DFT results

Task: estimate the r²SCAN result for tetragonal intermetallic Pd2NbGa (P4/mmm).
Answer: 4p-projected electron count per Ga site in the occupied bands 2.2 and normalized first moment of the occupied Ga 4p projected density of states about EF -4.57 eV

Task: estimate the r²SCAN+rVV10 result for Ga2GeTe (I-42d).
Answer: avg. Bader charge (Ga) 0.48 e, avg. Bader charge (Ge) -0.38 e and avg. Bader charge (Te) -0.57 e

Task: estimate the r²SCAN result for tetragonal SrNbRuAs2 (strontium niobium ruthenium arsenide) (I-4m2).
Answer: electric field gradient (EFG) Vzz at arsenic nuclei 8.63 ×10²¹ V/m², ηQ(As) 0.40, As quadrupolar coupling magnitude 64.9 MHz and highest-frequency As NQR line 33.3 MHz

Q: What does r²SCAN give for orthorhombic RuSi2 (ruthenium silicide) (Cmce)?
A: The E_above_hull is 0.0 meV per atom, the atomization energy per atom is 5.78 eV atom⁻¹ and the crystal density is 6.25 g/cm³.

Task: estimate the r²SCAN result for hexagonal Ce3CdAlS7 (cerium cadmium aluminum sulfide) (P63).
Answer: 5d-projected electron count per Ce site in the occupied bands 1.7, 4f-projected electron count per Ce site in the occupied bands 1.2, centre of gravity of the occupied Ce 4f states with respect to the top of the valence band -0.29 eV, 4d-projected electron count per Cd site in the occupied bands 10, centre of gravity of the occupied Cd 4d states with respect to the top of the valence band -9.14 eV and 3p-projected electron count per Al site in the occupied bands 1.6

Task: estimate the r²SCAN result for rhombohedral intermetallic Sc4RhPd2Au (R-3m).
Answer: average atomic basin volume of scandium from Bader analysis 10.7 Å³, average atomic basin volume of rhodium from Bader analysis 25.1 Å³, average atomic basin volume of palladium from Bader analysis 24.1 Å³ and average atomic basin volume of gold from Bader analysis 27.3 Å³

Task: estimate the r²SCAN with HSE06 band edges result for a Ca-on-Cu antisite defect in tetragonal CaCuSF (P4/nmm) (at the chemical potential limit most favorable to the defect).
Answer: E_f(q = +1, EF = E_VBM) 2.20 eV

Task: estimate the r²SCAN result for Ca3AuN (Pm-3m) (-2.4% uniaxial strain along [001]).
Answer: crystal density 5.026 g/cm³, mean distance to the closest neighbouring atom 2.577 Å, d_min(Ca–first shell) 2.345 Å, longest Ca bond length in the first coordination shell 2.415 Å and average transverse strain 0.501 %

Task: estimate the r²SCAN result for LuY3S4 (C2/m).
Answer: light transmittance τv of a 10 nm layer 76 %, bandwidth of hyperbolic dispersion 0.00 eV and average interband contribution to Im(ε) in the 800–2500 nm range 5.2

Task: estimate the r²SCAN result for tetragonal intermetallic Ca2Ag3InSn4 (P-4m2).
Answer: theoretical band-gap energy 0.00 eV

Task: estimate the r²SCAN result for a (10-10)-oriented surface of trigonal intermetallic ScMgPd2Ga2 (P-3m1) (ScMg termination above PdGa and, on the other side, PdGa termination above PdGa).
Answer: average surface formation energy 1.50 J/m2 and azimuthally averaged mean surface stress (tensile > 0) 0.6 N/m

Q: What does GW (G0W0@r²SCAN) give for monoclinic B3AsO6 (C2)?
A: The theoretical direct band gap is 7.87 eV, the quasiparticle weight at the valence band maximum is 0.81, the renormalisation factor Z at the conduction-band minimum is 0.84, the theoretical band gap with SOC is 7.55 eV and the theoretical spin-orbit-corrected direct band-gap energy is 7.86 eV.

Q: What does r²SCAN give for tetragonal CuAuGe (copper gold germanide) (P4/nmm)?
A: The 4p-projected electron count per Ge site in the occupied bands is 3.0 and the normalized first moment of the occupied Ge 4p projected density of states about EF is -3.86 eV.

Q: What does r²SCAN+rVV10 give for RbCd2InCl6 (C2/c)?
A: The electric field gradient (EFG) Vzz at indium nuclei is -2.28 ×10²¹ V/m², the ηQ(In) is 0.42, the In quadrupolar coupling magnitude is 42.5 MHz and the highest-frequency In NQR line is 6.99 MHz.

Task: estimate the r²SCAN+U result for AgCo2O4 (Pmmn).
Answer: crystal density 6.16 g/cm³ and formation energy with respect to competing phases 96 meV per atom

Task: estimate the DD-r²SCANH with spin-orbit coupling result for orthorhombic Ca3In2O6 (calcium indium oxide) (Pmc21).
Answer: DD-r²SCANH direct–fundamental gap difference Eg,dir − Eg 0.00 eV

Q: What does r²SCAN+D4 give for bismoclite (BiOCl)?
A: The average volume per atom is 18.7 Å^3/atom.
In experiments on BiOCl (P4/nmm), the volume is 18.52 Å³/atom (diffraction).

Task: estimate the r²SCAN+rVV10 result for AlPS4 (I222).
Answer: electric field gradient (EFG) Vzz at sulfur nuclei 18.1 ×10²¹ V/m², ηQ(S) 0.52, S quadrupolar coupling magnitude 30.3 MHz and highest-frequency S NQR line 15.8 MHz

Q: What does r²SCAN+U give for monoclinic Ag3Ni2RhO6 (silver nickel rhodium oxide) (C2/m)?
A: The 4d-projected electron count per Ag site in the occupied bands is 9.8, the normalized first moment of the occupied Ag 4d projected density of states about EF is -3.20 eV, the 3d-projected electron count per Ni site in the occupied bands is 8.2, the normalized first moment of the occupied Ni 3d projected density of states about EF is -3.26 eV, the 4d-projected electron count per Rh site in the occupied bands is 7.0 and the normalized first moment of the occupied Rh 4d projected density of states about EF is -3.17 eV.

Task: estimate the r²SCAN result for SrZn2F6 (P-31m).
Answer: formation energy per atom -3.13 eV atom⁻¹

Task: estimate the MS0 result for Ga4As3Bi (P-43m).
Answer: theoretical HOMO-LUMO energy gap ΔEHL 0.000 eV

Task: estimate the r²SCAN+rVV10 result for C6H18N4O4 (P21/c).
Answer: formation energy per atom -0.49 eV atom⁻¹

Q: What does r²SCAN give for orthorhombic Ba3In2Si3 (barium indium silicide) (Cmcm)?
A: The Ba 5d projected DOS at the Fermi level (states/eV per Ba atom) is 0.24, the In 5s projected DOS at the Fermi level (states/eV per In atom) is 0.016, the In 5p projected DOS at the Fermi level (states/eV per In atom) is 0.075 and the Si 3p projected DOS at the Fermi level (states/eV per Si atom) is 0.20.

Task: estimate the r²SCAN+rVV10 result for SiH3Te (P-1).
Answer: electron effective mass along b 0.030 m0, conduction-band effective mass at 20° from [10−1] 14 m0 and conduction-band effective mass at 5° from [101] 23 m0

Task: estimate the RPA+ on r²SCAN's orbitals result for a neutral O vacancy (on the site with bonds of Hf 2.03, Hf 2.14, Hf 2.14 Å) in polar orthorhombic HfO2 (charge state 0) (remark: this method missed its lab check).
Answer: formation energy relative to ½ O2(g) 6.88 eV

Task: estimate the PET-OMat-S (machine-learned potential) result for triclinic SiGeN2O (P1) ((001) plane strained biaxially by +1.5%) (remark: without LO-TO splitting).
Answer: maximum zone-center phonon frequency (no LO-TO splitting) 907 cm⁻¹

Task: estimate the DD-RSH-CAM+SOC result for cubic LiTl2AlF6 (lithium thallium aluminum fluoride) (Fm-3m).
Answer: theoretical band-gap energy 6.94 eV

Q: What does r²SCAN give for monoclinic Cu2AlSe2S (Cc)?
A: The highest phonon frequency ω_max is 408 cm⁻¹, the DOS-weighted average phonon frequency ωav is 194 cm⁻¹, the Debye temperature θD from the average phonon frequency is 372 K, the largest gap in the phonon spectrum is 74 cm⁻¹, the zero-point energy correction is 36.1 meV per atom and the isochoric specific heat capacity (298 K) is 0.398 J g⁻¹ K⁻¹.

Task: estimate the r²SCAN result for monoclinic Li4IrTcO6 (lithium iridium technetium oxide) (C2).
Answer: net spin moment 0.17 Bohr magnetons per atom

Q: What does r²SCAN give for tetragonal intermetallic Ba2ScMg3Sn4 (P-4m2)?
A: The spectral position of the reflectivity minimum is 430 nm and the R at the reflectance dip is 43 %.

Q: What does r²SCAN give for orthorhombic intermetallic Sc5Ir2Ga5 (Immm)?
A: The worst-axis resistivity scaling figure of merit ρ0 × λ is 33.4 ×10⁻¹⁶ Ω m².

Task: estimate the r²SCAN result for orthorhombic CaLuO(BO3) (Pnma) (for T = 300 K).
Answer: phonon frequency below which 50% of the heat is carried for a grain size of 100 nm 78 cm⁻¹ and phonon frequency below which 90% of the heat is carried for a grain size of 100 nm 280 cm⁻¹